Computed values

As measured, ZnTe (F-43m) has a highest zone-centre phonon of 176.8 cm⁻¹ (inelastic neutron scattering at room temperature). With r2SCAN+rVV10, we obtain for ZnTe (P6422) (remark: without LO-TO splitting) a maximum zone-center phonon frequency (no LO-TO splitting) of 198 1/cm.
Calculations on wurtzite InN (P63mc) (-1% uniaxial strain along [0001]) with PBE+D4 yield a strain-induced change in total energy of 0.872 meV atom⁻¹ and a longitudinal stress in uniaxial tension (+) or compression (−) of -1.623 GPa.
Calculations on calcite-type cadmium carbonate (+0.75% strain applied along the [0001] axis) with PBEsol yield a lowest optical-branch frequency at the BZ center (negative for an imaginary mode) of 88.05 1/cm, a Tr(κ$_{L}$)/3 at room temperature of 3.891 W m-1 K-1, a lattice contribution to the c-axis thermal conductivity at room temperature of 3.701 W m-1 K-1 and an isotropic average of the lattice thermal conductivity tensor at room temperature in the absence of isotopic disorder of 3.929 W m-1 K-1.
With PET-OMat-S (machine-learned potential), we obtain for Nb$_{2}$TaTi (#99) a lowest optical-branch frequency at the BZ center (negative for an imaginary mode) of 83.18 1/cm.
With an optimally tuned hybrid (PBE-based), we obtain for HfK$_{2}$As$_{2}$O$_{6}$ (#166) an optimally tuned short-range exact-exchange fraction of 26.1 % and a mean-square spread of the Wannier orbital chosen for optimal tuning of 1.08 Å².
Calculations on PdP2O6 (Pmna) with HSE06 yield a calculated band gap E$_{g}$ of 4.0 eV.
With HSE06, we obtain for K2Pb2TeSe2 (C2/c) a calculated direct gap E$_{g}$^dir of 1.65 eV.
Calculations on PdAgMg$_{2}$Sb$_{2}$ (#115) with PET-OMAD-S (machine-learned potential) yield a polycrystalline transverse sound velocity of 1.988 km s⁻¹ and a Debye temperature from elastic constants of 238.8 K.
Calculations on FeLaN$_{2}$ (#152) with r2SCAN yield a crystallographic density D$_{x}$ of 6.26 g/cm3, a decomposition energy (negative if stable) of -82 meV atom⁻¹ and an E$_{coh}$ of 5.56 eV/atom.
With r2SCAN+rVV10, we obtain for NpOF$_{2}$ (#186) a magnetic moment per atom of 0.8 μ_B/atom.
Experimentally, unstrained Au (Fm-3m) has a plasma energy of 8.89 eV (Drude fit to optical data), a plasma energy of 8.9 eV (Drude fit with constant interband permittivity) and a plasma energy of 8.7 eV. With PBEsol, we obtain for Au (Fm-3m) (-1% biaxial strain in the (001) plane) a density of states within about 0.2 eV of the Fermi energy of 0.284 states/eV per atom, an avg. Fermi velocity v$_{F}$ of 13.38 10⁵ m/s, a Drude ħω_p (rms average over x, y and z) of 8.926 eV, an ab-plane unscreened plasma frequency of 8.913 eV, a c-axis Drude plasma frequency of 8.953 eV and a directionally averaged resistivity–mean free path product of 8.368 10⁻¹⁶ Ω m².
Calculations on In$_{3}$NaS$_{4}$ (#97) with r2SCAN+rVV10 yield a crystallographic density D$_{x}$ of 4.39 g/cm3, a decomposition energy (negative if stable) of 128 meV atom⁻¹ and an E$_{coh}$ of 3.46 eV/atom.
Calculations on AgPdAuIn (#156) with PBEsol yield a lowest optical-branch frequency at the BZ center (negative for an imaginary mode) of 100.5 1/cm.
As measured, Bi4O7 (P-1) has a band gap of 1.89 eV (optical gap quoted from earlier work). Calculations on Bi$_{4}$O$_{7}$ (#33) with HSE06 yield a calculated band gap E$_{g}$ of 2.3 eV.
Calculations on VZr2CN2 (P3m1) with r2SCAN yield a density of states within about 0.2 eV of the Fermi energy of 0.394 states/eV per atom.
With r2SCAN+rVV10, we obtain for RhPS (#198) a heat of formation of -0.9 eV/atom.
With PET-MAD-S 1.6 (machine-learned potential), we obtain for ordered AlP$_{0.5}$As$_{0.5}$ (#115) ((001) biaxial strain, ε = +4.5%) a strain-induced change in total energy of 29.20 meV atom⁻¹ and a mean in-plane stress (negative in compression) of 4.697 GPa.
Calculations on AlTiZr (#194) with PBEsol yield a crystallographic density D$_{x}$ of 5.09 g/cm3 and a total density of states (TDOS) at E$_{F}$ of 0.99 per eV per atom.
In the lab, ZrZn2 (Fd-3m) shows a volume of 16.86 Å³/atom (diffraction). Calculations on ZrZn2 (P6/mmm) with PBE yield a volume of 17 A^3/atom.
Calculations on Cr$_{2}$TeO$_{6}$ (#136) with r2SCAN+U yield a heat of formation of -1.9 eV/atom.
With r2SCAN, we obtain for ordered Mo$_{3}$Si$_{0.5}$Ge$_{0.5}$ (#200) a density of states within about 0.4 eV of the Fermi energy of 0.469 states/eV per atom and an energy of mixing ΔE$_{mix}$ (reference states: Mo$_{3}$Si and Mo$_{3}$Ge, both in space group Pm-3n) of 1.818 meV atom⁻¹.
With r2SCAN, we obtain for ordered ZnSe$_{0.5}$S$_{0.5}$ (#115) (remark: doubtful: it includes the strain energy of another functional's geometry) an energy of mixing ΔE$_{mix}$ (reference states: ZnSe and ZnS, both in space group F-43m) of 10.12 meV atom⁻¹.
When AlNaSi2O6 (C2/c) is measured, the volume is 10.04 Å³/atom (194 K, diffraction). Calculations on AlNaSi$_{2}$O$_{6}$ (#3) with r2SCAN yield a volume of 14 A^3/atom.
Calculations on Ti$_{2}$O$_{3}$F$_{2}$ (#8) with HSE06 yield a calculated direct gap E$_{g}$^dir of 3.67 eV.